Calculated properties

[a learned potential, harmonic, at constant volume, on a structure that the potential relaxed and DFT didn't] PtSnSe [Pmn2_1], element: Sn: MLIP harmonic CV(298 K) = 71.1 J/(mol K)
[GGA-PBE] wurtzite boron nitride (BN), external pressure of 16 GPa: entropy at 298.15 K = 6.418 J/(mol K) [expt.: BN (phase not stated) at ambient pressure: standard entropy = 3.67 cal/(mol K) (298 K)]
[a learned potential, quasi-harmonic to first order, at constant pressure, on a structure that the potential relaxed and DFT didn't] vanadium monoxide (VO) [Pmmn]: constant-pressure heat capacity at 300 K from a machine-learning potential = 40.2 J/(mol K) [expt.: VO (Fm-3m): heat capacity = 45.4 J/(mol K) (298 K)]
[PBEsol+DMFT at 600 K with U = 8.9 eV, paramagnetic] LaNiO3 [R-3c], u: 8.9, double counting: following, kelvin: 600: charge gap of the paramagnetic DMFT solution = 0.0 eV, DMFT mass enhancement = 2.8, DMFT-calculated electronic heat capacity coefficient per f.u. = 11.4 mJ/(mol K²), DMFT long-time local moment along one axis in the paramagnetic state, maximum over sites = 0.6 Bohr magnetons, maximum DMFT instantaneous local moment √⟨m_z²⟩ = 1.37 Bohr magnetons [expt.: LaNiO3 (R-3c): band gap = 0 eV (a metal, no gap), Sommerfeld coefficient = 11.7 mJ/(mol K²) (on a single crystal)]
[PBEsol, harmonic] PbSbO2I [I4mm]: edge ratio ν_high/ν_low of the lowest-frequency vibrational band gap calculated with PBEsol (1 if no gap opens) = 1, E_ZPE from PBEsol phonons = 34.3 meV per atom, vibrational contribution to the entropy at T = 298 K from DFT-PBEsol = 180.0 J/(mol K)
[GGA-PBEsol] wurtzite zinc(II) sulfide (ZnS): entropy at 298.15 K = 58.82 J/(mol K) [expt.: ZnS (cubic, F-43m): standard entropy = 57.7 J/(mol K) (298 K)]
[PBEsol, quasi-harmonic to first order, at constant pressure, with the electrons' part, if any] Zr3Si2 [P4/mbm]: Cp at 300 K (PBEsol) = 115.5 J/(mol K)
[r2SCAN, harmonic] Zn2PN3 [Cmc21]: edge wavenumber ratio ν_high/ν_low for the first gap in the r2SCAN lattice vibration spectrum (1 in the absence of a gap) = 1.12, phonon zero-point energy computed with the r2SCAN functional = 86.9 meV per atom, vibrational entropy S_vib at 298 K (r2SCAN) = 94.2 J/(mol K)
[GGA-PBEsol] Li2AuGa [F-43m]: minimum optical phonon frequency ω_min at the Γ point (imaginary modes negative) = 133.8 cm⁻¹, isotropically averaged linear thermal expansion coefficient (TEC) at 300 K = 21.21 ppm/K, Grüneisen γ(300 K) = 1.729, Cp at 300 K = 92.60 J/(mol K), entropy at 298.15 K = 124.48 J/(mol K)
[a learned potential, harmonic, at constant volume, on a structure that the potential relaxed and DFT didn't] ScReSi [P-62m]: MLIP harmonic CV(298 K) = 66.0 J/(mol K)
[PET-OMAD-S (machine-learned potential)] fcc metallic rhodium (Rh), external pressure of 10 GPa: isotropically averaged linear thermal expansion coefficient (TEC) at 300 K = 7.020 ppm/K, Grüneisen γ(300 K) = 2.549, Cp at 300 K = 23.51 J/(mol K), entropy at 298.15 K = 28.04 J/(mol K) [expt.: Rh (Fm-3m) at ambient pressure: heat capacity = 25.8 J/(mol K) (273 to 373 K, mean over the range), standard entropy = 31.5 J/(mol K) (298.15 K, evaluated compilation); Rh (close-packed, Fm-3m) at ambient pressure: Grüneisen parameter = 2.3; Rh (fcc, Fm-3m) at ambient pressure: linear thermal expansion coefficient = 8.4 10⁻⁶/K]
[PBEsol, quasi-harmonic to first order, at constant pressure, with the electrons' part, if any] ScZr2Sn [Cmcm]: Cp at 300 K (PBEsol) = 99.6 J/(mol K)